- C2H6OSe (P-1, #2): HSE06 hybrid DFT calculated energy band gap 5.2 eV
- CrPSeS3 (C2/m, #12), at 300 K: r2SCAN+rVV10 cubic anharmonic force as a percentage of the harmonic force at classical thermal displacements 16, percent of heat-carrying phonon scattering due to four-phonon processes 4, tunnelling contribution as a percentage of thermal conductivity 1
- GaY3Se2 (C2/m, #12), temperature: 300, grain: 20: Boltzmann equation in r2SCAN (remark: without scattering by electrons; metallic, and in good metals electrons carry most of the heat; the lattice part leaves out scattering by electrons, so may be too high) average κL at 300 K (BTE, r2SCAN) 11.97 W/m·K, smallest principal value of the lattice thermal conductivity tensor at 300 K from the Boltzmann transport equation with r²SCAN 10.58 W/m·K, max-to-min anisotropy ratio of the phonon thermal conductivity at 300 K from r²SCAN BTE calculations 1.25, r²SCAN κl,avg at T = 300 K and grain size d = 20 nm 4.56 W/m·K
- NaBO2 (R-3c, #167), at 300 K: r2SCAN meta-GGA phonon frequency below which 50% of the heat is carried for a grain size of 100 nm 72 cm⁻¹, phonon frequency below which 90% of the heat is carried for a grain size of 100 nm 203 cm⁻¹
- La2LiHO3 (Immm, #71): r2SCAN meta-GGA me* (DOS) 1.2 m0, effective density of states at the conduction band edge at 300 K 3.4e+19 cm⁻³, energy offset of the second conduction band from the first 1.01 eV, hole effective mass mh* 1.0 m0, mh* (DOS) 2.6 m0, effective density of states in the valence band at 300 K 1.1e+20 cm⁻³
- SnGe5N8 (Pm): PET-OMAD-S+D3(BJ) (machine-learned potential) speed of sound (shear waves, polycrystal) 3.353 km/s, θD from the mean sound velocity 477.3 K
- tetragonal Ba2CaWO6(110) covered by tetragonal CoPt(001): r2SCAN+rVV10 with HSE06 band edges (remark: this method failed a lab check: a barrier's change between two metals on one substrate) ΦBn 0.86 eV, ΦBp 3.39 eV
- Zn7Au4Mn (P-1, #2): r2SCAN meta-GGA average partial charge on manganese by Bader partitioning 0.61 e, average partial charge on gold by Bader partitioning -0.71 e, average partial charge on zinc by Bader partitioning 0.32 e
- Ca6SSe3Te2 (C2/m): SG4 V/N 27 Å³ per atom
- Be3Li3As2P (P4/nmm, #129): HSE06 hybrid DFT calculated energy band gap 1.6 eV
- Sc2Ge (Cmcm, #63): r2SCAN meta-GGA D_calc 4.33 g/cm3, energy above the convex hull of competing phases 58 meV atom⁻¹, atomization energy per atom 4.74 eV per atom, density of states at the Fermi level 0.59 per eV per atom
- LaIr2Si2N (I4/mmm): r2SCAN meta-GGA imaginary part of the dielectric constant due to interband transitions at 0.5 eV 6.0, imaginary part of the dielectric constant due to interband transitions at 0.75 eV 2.4, imaginary part of the dielectric constant due to interband transitions at 1 eV 2.0, imaginary part of the dielectric constant due to interband transitions at 1.25 eV 3.3, imaginary part of the dielectric constant due to interband transitions at 1.5 eV 4.3, imaginary part of the dielectric constant due to interband transitions at 2 eV 8.4
- Fe2CdRbCl8 (C2/m, #12): r2SCAN+U+rVV10 shortest Fe–Cl distance 2.21 Å, shortest Cd–Cl distance 2.59 Å, shortest Rb–Cl distance 3.29 Å
- MoKH2Br8 (P-1, #2): r2SCAN+U+rVV10 magnetic moment on the molybdenum atom 1.11 μ_B
- Co3Fe5 (Im-3m, #229): r2SCAN meta-GGA plasma frequency ωp 6.13 eV, rms Fermi velocity ⟨v_F²⟩^(1/2) 8.61 ×10⁵ m/s, product of electrical resistivity ρ and carrier mean free path λ 13.6 ×10⁻¹⁶ Ω m², transport spin polarization Pt 95 %
- MgLiCl3 (R3c, #161), ion: Mn2+: a hybrid's calculation of manganese's light (HSE06 ΔSCF on r2SCAN+U's structure, scaled to measurement) Mn²⁺ emission energy 2.09 eV